First-principles data

Compound & Symmetry & System & measured & Method & Remark & Result \\
\hline
BaSrPdAl & R3m, rhombohedral & - & - & r²SCAN+D3(BJ) & - & volume 36 Å³ per atom \\
La2Ni2In & Pbam & - & - & r²SCAN & - & states at the Fermi level 0.61 per eV per atom \\
Li3AuS2 & Ibam, orthorhombic & - & - & r²SCAN & - & rms displacement at 298 K (Li, a) 0.145 Å; rms displacement at 298 K (Li, b) 0.142 Å; rms displacement at 298 K (Li, c) 0.134 Å; rms displacement at 298 K (Au, a) 0.113 Å; rms displacement at 298 K (Au, b) 0.112 Å; rms displacement at 298 K (Au, c) 0.124 Å \\
wurtzite AlAs & P63mc, hexagonal & vanadium substitutional on Al & - & r²SCAN with HSE06 band edges & - & transition level above valence band (+1/0) 0.06 eV; transition level below conduction band (+1/0) 2.34 eV; transition level above valence band (0/-1) 1.71 eV; transition level below conduction band (0/-1) 0.69 eV \\
15R-SiC & R3m, rhombohedral & - & SiC (3C, F-43m): smallest direct gap = 6.0 eV (298 K) & GW (G0W0 from r²SCAN) & - & calculated least direct gap 4.63 eV; quasiparticle weight at valence top 0.80; quasiparticle weight at conduction bottom 0.83 \\
BaIrGe3 & I4mm, tetragonal & - & - & r²SCAN & - & phonon energy below which half of the resistivity at 77 K lies 12 meV \\
RbNa2Ca2Nb5O16 & P4/mmm, tetragonal & - & - & r²SCAN with the gap of HSE06, with independent particles & - & highest principal long-wave refractive index 2.09; energy of the single oscillator that stands for its dispersion 7.9 eV \\
HfO2 & P42/nmc, tetragonal & - & HfO2 (P21/c): shear modulus = 109.2 GPa (powder, sonic resonance at room temperature); HfO2 (PbCl2 type, Pnma): bulk modulus = 340 GPa; HfO2 (monoclinic, P21/c): Young's modulus = 246 GPa (ceramic, 298 K); HfO2 (phase not stated): Poisson's ratio = 0.2; HfO2 (tetragonal, P42/nmc): density = 10010 kg/m³ & r²SCAN & - & shear modulus 63.7 GPa; Young's modulus 173 GPa; Poisson ratio 0.36; density 10.5 g/cm³; hydrostatic bulk modulus 194 GPa; universal anisotropy index 7.9 \\
ScNiGa2 & Cmcm, orthorhombic & - & - & r²SCAN & - & rms displacement along one axis at 298 K (Sc) 0.080 Å; rms displacement along one axis at 298 K (Ni) 0.077 Å; rms displacement along one axis at 298 K (Ga) 0.079 Å \\
KGe3SbO9 & P-6c2, hexagonal & recoil-free γ-ray resonance absorption by antimony-121 & - & r²SCAN & - & isomer shift against InSb (Sb) 9.26 mm/s; quadrupole coupling (Sb) 1.22 mm/s; field gradient Vzz (Sb) -2.77 ×10²¹ V/m²; field gradient's asymmetry (Sb) 0.00 \\
ordered MgSe0.2S0.8 & R-3m, rhombohedral & - & - & r²SCAN & - & magnetic moment 0.0 μB per atom \\
a-Ga0.8Zr0.2O1.6/4H-SiC interface & - & - & - & r²SCAN & a learned potential made the glass & insulator density 4.921 g/cm³; insulator's optical permittivity 3.559 \\
NbFe9Al2 & P4/mmm, tetragonal & - & - & r²SCAN & - & width of hyperbolic range 0.00 eV; mean interband ε2 from 800 to 2500 nm 51 \\
rock-salt TmN & - & - & density = 10.923 g/cm³ (X-ray) & r²SCAN & 4f levels left out & energy above hull 0.0 meV/atom; density 11.11 g/cm³ \\
CaAl2As2O7 & R32 & - & - & r²SCAN & - & Frohlich coupling (hole) 8.6; Frohlich coupling (electron) 3.8 \\
ordered Ge0.5Si0.5O2 & C2, monoclinic & - & - & r²SCAN & - & volume 13 Å³ per atom \\
LaPd2Au4 & I4/mmm, tetragonal & - & - & r²SCAN & - & field gradient's asymmetry (La) 0.00; field gradient Vzz (Pd) -3.77 ×10²¹ V/m²; field gradient's asymmetry (Pd) 0.00 \\
FeNi5Zn4 & P4/mmm & - & - & r²SCAN & - & resistivity times mean free path along worst axis 11.8 ×10⁻¹⁶ Ω m²; spin polarisation of current 42 % \\
ordered CdS0.4Se0.4Te0.2 & P1, triclinic & Cu_i× center, 30-atom cell, from the pure elements & - & optB88-vdW & doubtful: it includes the strain energy of another functional's geometry & formation energy 1.8 eV \\
VPdGa & P63/mmc, hexagonal & - & - & LDA & not the ground state; doubtful & formation energy -0.4 eV per atom \\
VO2 & Cmcm, orthorhombic & +0.75% biaxial strain in the (001) plane & - & r²SCAN & - & lattice constant a 5.652 Å; lattice constant b 8.344 Å \\
BiMnO3 & Pnma, orthorhombic & - & - & r²SCAN & - & volume 12 Å³ per atom \\
FeAlO2Cl2 & Pmm2, orthorhombic & - & - & HSE06 & - & calculated least direct gap 2.94 eV \\
Ca2Pd3ZnAl4 & P-4m2, tetragonal & - & - & r²SCAN & - & nearest neighbours (Pd–Al) 2.48 Å; nearest neighbours (Zn–Al) 2.53 Å; nearest neighbours (Ca–Al) 3.27 Å \\